We ran r²SCAN on tetragonal ordered Mg0.5Zn0.5O (I4_1/amd) (biaxially strained by -0.75% in the (001) plane) and found that its volume is 9 Å³ per atom. When trigonal ordered Al0.25Ga0.75Sb0.5As0.5 (P3m1) (P = 4 GPa) is calculated with SevenNet-l3i5 (machine-learned potential), the volume is 25 Å³ per atom. When CuIn2Bi (R3m) (-1.2% biaxial strain in the (0001) plane) is calculated with r²SCAN, the volume is 25 Å³ per atom. We ran r2SCAN+U on La4Ni3O10 (Cmce) and found that its volume is 12 Å³ per atom. Measurements on La4Ni3O10 (Cmce) find a volume of 12.16 Å³/atom (diffraction).